TiFeAl$_{2}$ intermetallic (F$\bar{4}$3m, No. 216); r²SCAN; bulk modulus: 110 GPa
C$_{14}$H$_{8}$Se$_{2}$ (P2$_{1}$/c, No. 14); r²SCAN+D3(BJ); bulk modulus: 11 GPa
Ti3Nb2Ge3 (P63/mcm); r²SCAN; bulk modulus: 149 GPa
Ti3Re2Ag (P4/mmm); r²SCAN; bulk modulus: 170 GPa
manganese platinum boride Mn$_{2}$Pt$_{6}$B (Fm$\bar{3}$m, No. 225); r²SCAN; bulk modulus: 217 GPa
cubic zirconium tungstate (P2$_{1}$3, No. 198); PBEsol; bulk modulus: 98 GPa [experiment: bulk modulus = 72.5 GPa (cubic)]
gold indium telluride AuIn$_{5}$Te$_{8}$ (P$\bar{4}$2m, No. 111); r²SCAN+rVV10; bulk modulus: 30 GPa
TaPtCu intermetallic (Imm2, No. 44); r²SCAN; bulk modulus: 237 GPa
Mg2MnIr5B2 (P4/mbm); r²SCAN; bulk modulus: 222 GPa
ZnCr2O4 (Fd-3m); AM05; bulk modulus: 190 GPa [experiment: bulk modulus = 183.1 GPa (spinel)]
La$_{6}$Ir$_{3}$Sn intermetallic (P2$_{1}$/m, No. 11); r²SCAN+rVV10; bulk modulus: 61 GPa
LaNiPd$_{3}$In intermetallic (R3m, No. 160); PET-OMat-S (machine-learned potential); bulk modulus: 110 GPa
potassium strontium copper oxide KSr$_{2}$CuO$_{3}$ (Pmma, No. 51); r²SCAN; bulk modulus: 69 GPa
LiHfPd (P4/nmm); r²SCAN; bulk modulus: 68 GPa
strontium lanthanum indium oxide SrLa$_{2}$InO (P4/mmm, No. 123); r²SCAN+rVV10; bulk modulus: 63 GPa
Ca2MgAg5 (I4/mmm); r²SCAN; bulk modulus: 56 GPa
Ni2NbAl (P63/mmc); r²SCAN; bulk modulus: 196 GPa
CaZr(SO4)3 (R3c); r²SCAN; bulk modulus: 72 GPa
potassium beryllium antimonide KBeSb (P$\bar{6}$m2, No. 187); PBEsol; bulk modulus: 34 GPa
K3SbTe4 (I-43m); r²SCAN+rVV10; bulk modulus: 14 GPa
chromium germanide Cr$_{5}$Ge (Cmmm, No. 65); SevenNet-l3i5 (machine-learned potential); bulk modulus: 197 GPa
zirconium nickel gallium antimonide Zr$_{2}$Ni$_{2}$GaSb (I$\bar{4}$2d, No. 122); r²SCAN; bulk modulus: 136 GPa
lanthanum scandium antimonide LaScSb (I4/mmm, No. 139), no spin; r²SCAN+rVV10; bulk modulus: 68 GPa
In4AlN2As3 (R3m); SevenNet-l3i5 (machine-learned potential); bulk modulus: 65 GPa